Simulation summary

- AlBiCdTe [R3m, rhombohedral]: HSE06 calculated energy band gap 0.65 eV
- ordered Hg0.5Zn0.5Se0.5Te0.5 [P3m1, trigonal], (11-20) surface, film thickness 8.6 Å: HSE06 calculated energy band gap 1.81 eV
- α-BaO8P2Zr: r2SCAN calculated energy band gap 4.97 eV
- Rh2TiZn [P4/mmm, tetragonal]: r2SCAN calculated energy band gap 0.00 eV
- Ba4PbS5 [I4, tetragonal]: HSE06 calculated energy band gap 3.04 eV
- DyS6Sb3 [P2_1/m, monoclinic]: r2SCAN+rVV10 (remark: 4f levels left out) calculated energy band gap 1.06 eV
- inverse spinel nickel ferrite [Imma, orthorhombic], structure from r2SCAN with a Hubbard U correction: G0W0 from r2SCAN+U with spin-orbit coupling calculated energy band gap 2.74 eV
- antimony phosphate (SbPO4) [Cmcm, orthorhombic]: r2SCAN+D3(BJ) calculated energy band gap 4.27 eV
- O6Pb3Ti [C2/m, monoclinic]: HSE06 calculated energy band gap 1.95 eV
- InRbS4Sc2 [P-6m2, hexagonal]: HSE06 calculated energy band gap 1.85 eV
- indium monosulfide (InS) [P6_3/mmc, hexagonal]: optB86b-vdW calculated energy band gap 0.75 eV [experimental value: InS (Pnnm): band gap 1.9 eV (single crystal, 300 K, optical measurements)]
- chlorine pentafluoride (ClF5) [Cmc2_1, orthorhombic]: HSE06 calculated energy band gap 5.22 eV